Fe2Ni7Zn2 [P-1] / HSE06 / calculated band-gap energy: 0.00 eV
CsTiCl₅ [Imm2] / r2SCAN+rVV10 / calculated band-gap energy: 2.81 eV
Sr₅Mn₅O₁₃ [P4/m] / HSE06 / calculated band-gap energy: 1.99 eV
Cs₄YAc₃O₈ [R3̄m] / HSE06 / calculated band-gap energy: 3.54 eV
Ba₂Sc₈ZrPd₈Sb₉S₂ [I4̄m2] / PBEsol / calculated band-gap energy: 0.00 eV
Sr₂AuO₂F [R3̄m] / HSE06 / calculated band-gap energy: 3.80 eV
demicheleite-(Br) (BiSBr), lattice parameters and atomic positions from r2SCAN+rVV10 / DD-r2SCANH with spin-orbit coupling / calculated band-gap energy: 2.31 eV [measured: band gap = 1.88 eV (SbSI type)]
C₁₈H₂₈Cl₄N₄O₁₀S₂Zn [P1̄] / HSE06 / calculated band-gap energy: 4.42 eV
KCoUTe₃ [Cmcm] / HSE06 / calculated band-gap energy: 1.34 eV
Ni₂Se [Cmcm] / HSE06 / calculated band-gap energy: 0.00 eV
NpTi₄S₈ [R3̄m] / HSE06 / calculated band-gap energy: 0.07 eV
CeNiBeP₂ [I4̄m2] / HSE06 / calculated band-gap energy: 0.00 eV
CsKTeBr4I2 [I-4m2] / DD-RSH-CAM / calculated band-gap energy: 2.79 eV
Ba₄SSe₃ [P4/mmm] / WC / calculated band-gap energy: 1.89 eV
BaSrCaFeO5 [Imm2] / HSE06 / calculated band-gap energy: 0.00 eV
MgCdSTe [P3m1], -0.5% uniaxial strain parallel to [0001] / HSEsol / calculated band-gap energy: 1.48 eV
In₂Al₂PSb₃ [P4̄m2] / N12 / calculated band-gap energy: 0.51 eV
NaPd3Si2 [Imm2] / r2SCAN / calculated band-gap energy: 0.00 eV
Heusler TiRu₂Ga [Fm3̄m] / HSE06 / calculated band-gap energy: 0.00 eV
Zr4RuAlN2 [P-6m2] / HISS / calculated band-gap energy: 0.00 eV
VPd₆In [P4/mmm] / HSE06 / calculated band-gap energy: 0.00 eV
CdBr₂·2H₂O [C2/m] / HSE06 / calculated band-gap energy: 4.32 eV
BaCeCu₂Cl₈ [P3̄] / HSE06 / calculated band-gap energy: 1.48 eV
Tl₂Te₃ [C2/c] / HSE06 / calculated band-gap energy: 0.91 eV [measured: band gap = 0.68 eV]